Calculated properties

Sr2CrVO6 (Fm-3m)
functional: r2SCAN+rVV10
cell volume per atom: 11.2 A^3/atom

rhombohedral lanthanum thorium carbide (LaThC₂) (R3̄m)
functional: DFT-r2SCAN
cell volume per atom: 19.4 A^3/atom

Al (Fm-3m), -0.5% biaxial strain in the (110) plane
functional: MEAM (force field)
cell volume per atom: 16.5 A^3/atom
measured: unstrained Al (Fm-3m): volume = 16.41 Å³/atom (diffraction)

trigonal lanthanum nickel iodide (LaNiI) (P3̄m1)
functional: r2SCAN+rVV10
cell volume per atom: 29.4 A^3/atom

tetragonal lanthanum nickel silicide (LaNiSi) (P4/nmm)
functional: DFT-r2SCAN
cell volume per atom: 20.2 A^3/atom

tetragonal CsH (cesium hydride) (I4₁/amd), treated as non-magnetic
functional: r2SCAN+rVV10
cell volume per atom: 29.7 A^3/atom
measured: CsH (Fm-3m): volume = 32.40 Å³/atom (diffraction)

cubic yttrium platinum nitride (YPtN) (F4̄3m)
functional: r2SCAN+D4
cell volume per atom: 15.7 A^3/atom

hexagonal thorium silver silicide (Th₂AgSi₃) (P6̄m2)
functional: DFT-r2SCAN
cell volume per atom: 21.4 A^3/atom